Ag1 B6 Ba7 O18 in P-1 by r²SCAN => average partial charge on silver by Bader partitioning 1.22 e, average partial charge on barium by Bader partitioning 1.64 e, average partial charge on boron by Bader partitioning 2.39 e, average partial charge on oxygen by Bader partitioning -1.50 e
Ir4 Mg1 Sc5 in P4/mmm by r²SCAN => plasma frequency 3.24 eV, RMS Fermi velocity 4.40 ×10⁵ m/s, ρ·λ 22.7 ×10⁻¹⁶ Ω m², smallest principal plasma frequency 3.18 eV, maximum plasma frequency 3.36 eV, ρλ product along the best axis 22.7 ×10⁻¹⁶ Ω m²
Ca1 La1 Pd1 in Cmcm by SevenNet-l3i5 (machine-learned potential) => softest optical mode frequency at q = 0 (negative if unstable) 41.94 cm-1
Pt7Al in Fm-3m, on the lattice of Hg7Al by HSE => calculated band gap 0.00 eV
Bi2 S2 Se1 in Immm by r2SCAN + SOC (remark: The undoped crystal's own electrons and holes change the coefficient by 10 μV/K or more up to 10¹⁹ per cm³ at 600 K and up to 10²⁰ at 900 K, and the second set's often at heavier doping and lower temperature too. Those values, of which some even have their sign reversed, hang on the gap, and on giving electrons and holes the same relaxation time. r2SCAN usually makes a gap too narrow. HSE06 gives these bands a gap of 0.41 eV) => equilibrium electron-hole pair density of the undoped crystal at 300 K 1.8e+16 per cm³, equilibrium electron-hole pair density of the undoped crystal at 600 K 1.8e+18 per cm³, equilibrium electron-hole pair density of the undoped crystal at 900 K 1.3e+19 per cm³
CrB2 in R-3m by r²SCAN => fractional change in magnetic moment per fractional change in volume 16.3, bulk modulus 278 GPa [expt.: CrB2 (P6/mmm): bulk modulus = 240.2 GPa (single crystal, 300 K, rectangular parallelepiped resonance)]
niobium in Pm-3n by AM05 => density of states N(E) averaged over approximately EF ± 0.2 eV 1.464 states/eV per atom
Br2 Tl1 in Pnna, positive charge carriers (holes) by r2SCAN + SOC => Seebeck coefficient at 300 K and a carrier concentration of 1e+18 cm⁻³ 655 μV/K, Seebeck coefficient at 300 K and a carrier concentration of 1e+19 cm⁻³ 458 μV/K, Seebeck coefficient at 300 K and a carrier concentration of 1e+20 cm⁻³ 266 μV/K, Seebeck coefficient at 300 K and a carrier concentration of 1e+21 cm⁻³ 96 μV/K
Ge1 Mg2 N4 Si1 in Pmn21, germanium-site vacancy by HSE => charge-state transition level (+3/+4) referenced to the VBM 0.22 eV, charge-state transition level (+3/+4) under the CBM 3.74 eV, charge-state transition level (+2/+3) referenced to the VBM 0.67 eV, charge-state transition level (+2/+3) under the CBM 3.30 eV, charge-state transition level (+1/+2) referenced to the VBM 1.47 eV, charge-state transition level (+1/+2) under the CBM 2.50 eV
Hf2 Nb1 S10 Zr2 in P3m1 by r2SCAN+D3(BJ) => calculated band gap 0.00 eV
β-Ga2O3 in C2/m, Li on Ga's site next to S on O's site by HSE (remark: Li_Ga–S_O(+6) may not be converged; S_O(+4) may not be converged; the host may rearrange around S_O(+4)) => binding energy Eb (isolated defects minus complex) for Fermi level at the host's own trapped hole's level 6.09 eV
TiCuAl in Imma by GGA-PBEsol => speed of sound (longitudinal, polycrystalline) 6.768 km s⁻¹, vt (polycrystal) 3.950 km s⁻¹, ΘD (elastic) 538.6 K
As1 Cs2 P2 in C2/m by vdW-DF3-opt1 => average volume per atom 35.5 Å^3/atom
Hg1 Se3 Zn2 in Cc, selenium interstitial by r2SCAN+rVV10 with HSE06 band edges => number of singly occupied orbitals in the +2 charge state 0.00, number of singly occupied orbitals in the +1 charge state 1, number of singly occupied orbitals in the 0 charge state 0.00
Ag1 I3 O9 Pd1 in P-1 by r²SCAN => electron effective mass me* at 8° from a 2.2 m_e, electron effective mass at 2° from the b axis 6.2 m_e
As4 P1 S3 Y8 in R-3m by r²SCAN => real permittivity ε′ at 633 nm 5.9, Im(ε) at 633 nm 2.9
Hf2 S3 Se1 in Pm, two-dimensional structure, N = 3 layers by optB88-vdW => electron band mass 0.43 m_e
Ba2 Mg1 O6 Sb1 in Fm-3m, 121Sb Mössbauer spectrum by r²SCAN => isomer shift at Sb nuclei (InSb standard) 8.44 mm/s, Sb quadrupole coupling constant 0.00 mm/s
Nb1 O3 Sr1 in R-3c by AM05 (remark: doubtful: it includes the strain energy of another functional's geometry) => E_form -2.82 eV atom⁻¹
YGaO3 in P63/mmc, electrons by HSE06 + SOC => max. power factor/τ (T = 300 K) 2.4 ×10¹⁰ W/(m K² s), max. power factor/τ (T = 600 K) 7.0 ×10¹⁰ W/(m K² s), max. power factor/τ (T = 900 K) 13 ×10¹⁰ W/(m K² s)
Cu3 Pd13 in Amm2, neutral palladium-on-copper antisite defect (next to 2 Cu and 10 Pd), 32-atom supercell by r²SCAN => density of states N(E) averaged over approximately EF ± 0.4 eV 1.446 states/eV per atom
Cu2MgSnS4 in I-42m, Sn on Mg's site by r2SCAN with HSE06 band edges (remark: further charges may be stable) => zero-phonon transition energy for hole capture by the q = 0 defect 0.84 eV, relaxation energy for hole capture in charge state 0 0.27 eV, mean phonon energy Eph for capture of a hole by the 0 charge state 25 meV, lower bound to the Huang-Rhys S factor for hole capture at a centre in charge state 0 10.9, crossing-point barrier for nonradiative multiphonon hole capture by the center in charge state 0 0.29 eV, vertical emission energy for radiative hole capture by the 0 state 0.57 eV
La3 Pd12 Ta1 in P4/mmm by r²SCAN => number of 5d electrons per lanthanum atom in filled states 2.2, occupied La 5d band centre relative to EF -3.16 eV, number of 4f electrons per lanthanum atom in filled states 0.3, occupied La 4f band centre relative to EF -2.72 eV, number of 5d electrons per tantalum atom in filled states 3.6, occupied Ta 5d band centre relative to EF -3.64 eV
Ba2GaTiS5 in Cmc21 by r2SCAN+rVV10 => C44 20.4 GPa, C55 42.7 GPa, C66 34.5 GPa
La4As2TeS in Imma by r2SCAN+rVV10 => Te-site Vzz 2.11 ×10²¹ V/m², (Vxx − Vyy)/Vzz at the Te site 0.75, S-site Vzz 0.48 ×10²¹ V/m², (Vxx − Vyy)/Vzz at the S site 0.56, S quadrupolar coupling constant CQ (absolute value) 0.810 MHz, highest zero-field quadrupole resonance frequency of the S nuclei 0.425 MHz
Ba1 Fe1 Na2 O8 V2 in C2/m by r2SCAN+U => opposite-spin valence band edge below the VBM 1.70 eV, opposite-spin conduction band edge above the CBM 0.20 eV
S3 Se1 Zr2 in Pm by r2SCAN+D3(BJ) => average distance from the Zr site to its 6 nearest neighbors 2.594 Å
Pt3 Rb1 in Pmmn by r²SCAN => bandwidth of hyperbolic dispersion 2.64 eV, mean imaginary part of the interband dielectric function from 800 to 2500 nm 37
Ba1 Mn2 O14 P4 in P-1 by r2SCAN+U => magnetic moment 0.00 μB per atom
bismuth sulfobromide in P21/m, +0.8% biaxial strain parallel to (100) by DD-r2SCANH => calculated band gap 2.54 eV [expt.: unstrained BiSBr (SbSI type, Pnma): band gap = 1.88 eV]
Co1 Mg1 Mn1 O4 in P2/m by r2SCAN+U => magnetic moment 0.00 μB per atom
Cu1 In1 Mn1 Te3 in Cm by r2SCAN+rVV10 => average Bader volume per Cu atom 17.2 Å^3, average Bader volume per Mn atom 17.2 Å^3, average Bader volume per In atom 24.4 Å^3, average Bader volume per Te atom 40.6 Å^3